Simulation summary

* orthorhombic ZrTi5O8 (Cmmm): HSE06 (remark: doubtful: it includes the strain energy of another functional's geometry) heat of formation -2.86 eV per atom
* K2NiF4-type Ca2SiO4 (I4/mmm): rigid-ion Morse (force field) C44 80.45 GPa, Hill-averaged Poisson ratio 0.305, polycrystalline longitudinal sound velocity 8.693 km/s, transverse elastic wave velocity in the polycrystal 4.605 km/s, Θ_D (elastic) 689.0 K
* tetragonal Ta2AuNiCu2In2 (P-4m2): PBEsol volume per atom 15.6 A^3/atom
* monoclinic Rh6IrPd (C2/m): r2SCAN closest Rh–Ir contact distance 2.67 Å, shortest Rh–Rh distance 2.67 Å, closest Rh–Pd contact distance 2.70 Å
* tetragonal Hf5Zn4In (P4/mmm): r2SCAN Fermi-level density of states g(E_F) in the presence of SOC 0.40 per eV per atom
* tetragonal FePt9Sn2 (P4/mmm): r2SCAN heat of formation -0.35 eV per atom
* orthorhombic Ba4Gd2Cd3S10 (Cmc21): r²SCAN+rVV10 B/G ratio 2.11, compressional wave velocity 4.08 km/s, transverse elastic wave velocity v_t 2.20 km/s, Debye sound velocity v_D 2.46 km/s, Debye temperature 246 K, κ_min 0.53 W m⁻¹ K⁻¹
* tetragonal nickel monoboride (I41/amd): r2SCAN near-Fermi-level density of states (DOS, window half-width ≈ 0.2 eV) 0.555 states/eV per atom, G_VRH 116.0 GPa, E_VRH 305.3 GPa, total energy with respect to the Cmcm structure 17.25 meV atom⁻¹, Hill-averaged Poisson ratio 0.315, polycrystalline longitudinal sound velocity 7.679 km/s
* Cmcm DyCl3(001) on F-43m GaAs(100): r²SCAN+rVV10 with HSE06 band edges (remark: 4f levels left out) valence band lineup (film measured from the substrate) -4.21 eV, conduction band lineup (film measured from the substrate) -0.734 eV
* Sr2MgF6 (P21/c): r2SCAN heat of formation -4.04 eV per atom
* hexagonal BaTiAs2 (P63/mmc): vdW-DF3-opt2 near-Fermi-level density of states (DOS, window half-width ≈ 0.2 eV) 0.290 states/eV per atom
* Sc4RhPd2 (Cmmm): r2SCAN average Bader charge of Sc 1.51 e, average Bader charge of Rh -2.16 e, average Bader charge of Pd -1.93 e
* tetragonal V8Pt (I4/mmm): r2SCAN near-Fermi-level density of states (DOS, window half-width ≈ 0.2 eV) 1.006 states/eV per atom, G_VRH 68.41 GPa, E_VRH 185.3 GPa, C11 335.0 GPa, C12 152.5 GPa, C13 158.5 GPa
* rock-salt silver monochloride (Fm-3m): r2SCAN wavenumber of the most intense infrared band 115 cm⁻¹, IR intensity of the most intense mode 217 km/mol, total infrared intensity 217 km/mol, maximum polar-mode LO frequency ω_LO 179 cm⁻¹; vs experimental value: zone-centre LO phonon 196 cm⁻¹ (NaCl type)
* orthorhombic Ce2CuMnS5 (Cmc21): r2SCAN on-site magnetic moment m_Cu -0.12 μ_B, on-site magnetic moment m_Mn 4.15 μ_B
* tetragonal Cs2MoBr2Cl4 (I4/mmm): r²SCAN+U+rVV10 unsigned quadrupole coupling constant (QCC) of Mo 6.94 MHz, highest NQR transition frequency for Mo 2.08 MHz, zz component of the Br electric-field-gradient tensor in its principal axis system 27.8 ×10²¹ V/m², asymmetry parameter η of the Br EFG tensor 0.00, unsigned quadrupole coupling constant (QCC) of Br 208 MHz, highest NQR transition frequency for Br 104 MHz
* tetragonal WGeSi (P4/nmm): r2SCAN incompressibility 200 GPa
* Rh2SeSCl2 (Cm): r²SCAN+rVV10 heat of formation -0.76 eV per atom
* Mn3WO6 (R-3): HSE06 maximum local magnetic moment 4.15 μ_B, saturation magnetisation μ_0M_s 0.00 T, energy change from FM to the most stable non-FM ordering -21 meV per magnetic atom; vs experimental value: Mn3WO6 (Ni3TeO6-type, R3): ordered moment 4.2 μB (for Mn, 5 K, neutron powder diffraction)
* cubic BaPdSi (P213): r2SCAN rms atomic displacement of barium per Cartesian direction at 298 K 0.101 Å, rms atomic displacement of palladium per Cartesian direction at 298 K 0.093 Å, rms atomic displacement of silicon per Cartesian direction at 298 K 0.096 Å
* triclinic Rb2PuHCl6 (P-1): r²SCAN+U volume per atom 30.8 A^3/atom
* Cu5Zn4In (P4/mmm), +0.8% uniaxial strain along [110]: r²SCAN+SOC near-Fermi-level density of states (DOS, window half-width ≈ 0.2 eV) 0.223 states/eV per atom
* TaMnRuAl (F-43m): r2SCAN shear modulus of elasticity 115 GPa, modulus of elasticity 294 GPa, ν 0.27, ρ_calc 10.7 g/cm³, incompressibility K 216 GPa, elastic anisotropy (universal index) 0.10
* ε-bismuth sesquioxide: HSE06 calculated direct gap E_g^dir 3.27 eV, calculated fundamental gap including spin–orbit effects 3.18 eV, calculated E_g^dir (with SOC) 3.18 eV; vs experimental value: Bi2O3 (cubic): band gap 2.9 eV (300 K, approximate); Bi2O3 (β, tetragonal, P-421c): band gap 2.58 eV